DFT results

hybrid DFT (HSE06) gives LiGe2S (P-3m1) a heat of formation of -0.62 eV per atom.
DFT (PBEsol) gives P substituting for Se in a sheet of NbSe2 (under +0.5% of biaxial strain in its plane, 4.17% P) an out-of-plane distance between the outermost atoms of 3.400 Å, a doped-site bond distance d_avg, averaged over the 3 nearest neighbours of 2.411 Å and a relative change in area per atom of 0.000 %.
hybrid DFT (HSE06) predicts that Cu3FePdO8 (R3m) has a Heyd–Scuseria–Ernzerhof (HSE06) energy gap Eg of 2.00 eV.
r2SCAN+rVV10 gives BaThAs2 (R-3m) a magnetic moment per atom of 0.00 μ_B/atom.
DFT (r2SCAN) predicts that Co9Ga8Ge2 (R-3m) has a density ρ of 8.94 g/cm³, a ΔE vs. competing phases of 35 meV/atom, a cohesive energy (E_coh) of 3.98 eV per atom and an electronic density of states at the Fermi level N(EF) of 0.30 per eV per atom.
rev-vdW-DF2 gives calomel (HgCl) a lattice energy (E_latt) of 133.0 kJ mol⁻¹.
r2SCAN+rVV10 gives Cs2Ba2Mg3(CO3)6(0001) surface (R-3) a surface semi-local DFT ionization potential (IP) of 2.55 eV and a surface semilocal EA of -1.67 eV.
HSE06@PBE predicts that wurtzite ZnS (P63mc) (-3% biaxial strain in the (0001) plane) has a calculated direct band gap of 3.444 eV. In experiments on unstrained ZnS (2H, P63mc), the band gap is 3.91 eV (2 K, gap at Gamma).
PBE surface energies in the Wulff construction gives YAg (B2) at silver richness 0.2 an area fraction of {100} facets of 12.7 %.
GW (G0W0 from PBE) predicts that rock-salt ZnO has a calculated band gap of 2.26 eV. As measured, ZnO (wurtzite, P63mc) has a band gap of 3.35 eV (300 K, direct).
r2SCAN+rVV10, averaged at 300 K predicts that NaCaSb (Pnma) has an average hole effective mass of 0.61 m_0.
r2SCAN+rVV10 predicts that LiAgZnS2 (P2/m) has a cell volume per atom of 17.4 Å3/atom.
r2SCAN+U predicts that MnRhF6 (P-1) has a magnetic moment per atom of 0.00 μ_B/atom.
r2SCAN+rVV10 predicts that BaAu2S8O28 (C2) has a calculated lowest direct bandgap of 2.34 eV.
r2SCAN+rVV10 predicts that In3AlSe6 (P1) has a density ρ of 5.08 g/cm³, a ΔE vs. competing phases of 5 meV/atom and a cohesive energy (E_coh) of 3.54 eV per atom.
DFT (r2SCAN) gives Y2BeN2S (R-3m) a cell volume per atom of 17.0 Å3/atom.
r2SCANh gives high-pressure LiCoPO4 a max. atomic moment of 2.61 μB, a magnetization of 0.00 T and an energy advantage of parallel spin alignment over the best alternative arrangement of -5 meV per magnetic atom. In experiments on LiCoPO4 (olivine, orthorhombic, Pnma), the ordered moment is 3.54 μB (single crystal, for Co, 2 K, single-crystal neutron diffraction) and the saturation moment per atom is 0.5143 μB (along b, pulsed-field magnetization).
DFT (r2SCAN) gives Li3Ni2FeO6 (C2/m) a density ρ of 4.68 g/cm³, a ΔE vs. competing phases of 32 meV/atom, a cohesive energy (E_coh) of 4.62 eV per atom and an electronic density of states at the Fermi level N(EF) of 0.23 per eV per atom.
DFT (PBE) gives NaMnCl3 (R-3) a cell volume per atom of 24.0 Å3/atom. Experimentally, NaMnCl3 (R-3) has a volume of 23.36 Å³/atom (diffraction).
DFT (r2SCAN) predicts that CaLa2ZrO6 (P21) has a density ρ of 5.58 g/cm³, a ΔE vs. competing phases of 62 meV/atom and a cohesive energy (E_coh) of 6.86 eV per atom.
DFT (PBE) predicts that LiAuS (P4_2/ncm) has a heat of formation of -0.72 eV per atom.
DFT (r2SCAN) gives NdPt3Si2 (Imma) a heat of formation of -0.96 eV per atom.
HSE (33% exact exchange) defect and phase energies in mass action gives ZnTe incorporating 3% MgTe and 10^17.7 lithium atoms per cm³, grown at 1000 °C with anion share 0.55 under a hydrogen pressure of 10^0 bar and subsequently heat-treated at 450 °C a supersaturation of the dopant of -0.755 eV.
r2SCAN+U fit to orders predicts that LiFePO5 (C2/m) (transition: Néel) has a mean-field T_N from exchange constants fitted to magnetic orderings of 212 K, a Curie-Weiss temperature from energy mapping of -212 K, a width of the magnon spectrum from mapping the energies of magnetic orders onto a spin model of 21 meV and a magnon speed from a fit to the energies of magnetic configurations of 8.7 km s⁻¹.
SevenNet-l3i5 (machine-learned potential) gives Ti3AlN (Pm-3m) ([110] axis strained by +3%, remaining dimensions unchanged) an energy relative to the unstrained structure of 9.188 meV/atom and a tension-positive uniaxial stress of 6.643 GPa.
DFT (r2SCAN) predicts that Mg2TiO4 (Imma) has an electronic contribution to the dielectric constant from r2SCAN of 3.56.
r2SCAN+U predicts that MnPdF4 (Cmmm) has a magnetic moment per atom of 1.17 μ_B/atom.
r2SCAN+rVV10 gives KSbF4 (P4/nmm) a heat of formation of -2.47 eV per atom.
r2SCAN+rVV10 predicts that TlNbOCl4(100) surface (C2) has a surface semi-local DFT ionization potential (IP) of 7.55 eV and a surface semilocal EA of 5.56 eV.
hybrid DFT (HSE06) predicts that KTaN2 (I-42d) has a calculated lowest direct bandgap of 3.67 eV, a density ρ of 5.58 g/cm³ and a ΔE vs. competing phases of 7 meV/atom. In experiments on KTaN2 (Pbca), the band gap is 2.5 eV (powder, diffuse reflectance).
DFT (PBEsol) gives antiperovskite Sc3SnC a cell volume per atom of 18.0 Å3/atom.
DFT (r2SCAN) predicts that CsCl-type RhAl has a total EPC strength λ of 0.116 and an electronic mean free path at T = 300 K of 59.78 nm.